Simulation summary

- Al3As2CuSe2 (P-4m2): PET-OMat-S (machine-learned potential) single-crystal elastic constant C44 44.24 GPa, ν (Hill average) 0.278, longitudinal sound velocity vl (polycrystalline) 5.189 km/s, polycrystalline shear wave velocity 2.878 km/s, Debye temperature from elastic wave velocities 336.4 K
- intermetallic Sc2ZrZn (P4mm): r²SCAN ⟨q_Bader⟩(Sc) 0.90 e, ⟨q_Bader⟩(Zr) -0.27 e, ⟨q_Bader⟩(Zn) -1.53 e
- Ca2Cu2PSb (P-6m2): r²SCAN N(EF) including spin-orbit coupling 0.09 per eV per atom
- Rh2PtSn (P4/mmm): r²SCAN 4d orbital population per Rh atom (occupied states) 8.3, mean energy of the filled rhodium 4d states measured from the Fermi level -2.42 eV, 5d orbital population per Pt atom (occupied states) 8.9, mean energy of the filled platinum 5d states measured from the Fermi level -3.52 eV, 5s orbital population per Sn atom (occupied states) 1.4, mean energy of the filled tin 5s states measured from the Fermi level -8.06 eV
- K2Se3Te (Cc): r²SCAN (remark: doubtful: it relaxed to a cell whose proportions differ from the given one's by over 8%) static εr 7.0
- full-Heusler InNi2Sc: the RPA on formation and cohesion (on r2SCAN's orbitals) (remark: from fcc In) formation energy E_f at the RPA level -0.46 eV atom⁻¹
- Tl2Hg3Te4 (C2/c): B3LYP (remark: it relaxed far from the starting structure) calculated band-gap energy 2.42 eV; vs measured: optical gap = 0.9 eV (at an unstated temperature)
- CoCrRhSe4 (Cm): r²SCAN average Cr-site bond length (9 nearest neighbors) 2.761 Å
- Pd14InSb (palladium indium antimonide) (P4/mmm): r²SCAN ε″ (interband, 3 eV) 11, ε″ (interband, 5 eV) 5.5
- Pb2Se5 (lead selenide) (P1), electrons: r2SCAN+SOC (remark: The undoped crystal's own electrons and holes change the coefficient by 10 μV/K or more up to 10¹⁸ per cm³ at 300 K, up to 10¹⁹ at 600 K and up to 10²⁰ at 900 K, and the second set's often at heavier doping and lower temperature too. Those values hang on the gap, and on giving electrons and holes the same relaxation time. r2SCAN usually makes a gap too narrow. HSE06 gives these bands a gap of 0.59 eV) thermoelectric power (TEP) at 600 K with doping of 1e+18 per cubic centimetre -172 uV/K, thermoelectric power (TEP) at 600 K with doping of 1e+19 per cubic centimetre -291 uV/K, thermoelectric power (TEP) at 600 K with doping of 1e+20 per cubic centimetre -232 uV/K, thermoelectric power (TEP) at 600 K with doping of 1e+21 per cubic centimetre -58 uV/K
- Hf2CS MAX phase (P63/mmc): PET-MAD-S 1.6 (machine-learned potential) cell volume per atom 14.9 Å^3/atom
- Cd2Hg2SeTe3 (P3m1): PBE0 calculated smallest direct gap 0.933 eV